DFT results

crystal & symmetry & functional & bulk modulus K [GPa] & measured \\
\hline
CrIn$_2$TeO$_8$ & Cmmm, #65 & PBEsol & 180 & - \\
Cd$_2$PbCl$_6$ & P$\bar{3}$1m, #162 & r2SCAN+rVV10 & 40 & - \\
MgTiO$_3$ (magnesium titanium trioxide) & C2/m, #12 & r²SCAN & 127 & MgTiO3 (R-3): bulk modulus 161 GPa (single crystal, high-pressure single-crystal X-ray diffraction) \\
Mg8Ag4Cd & I4/mmm & r²SCAN & 55 & - \\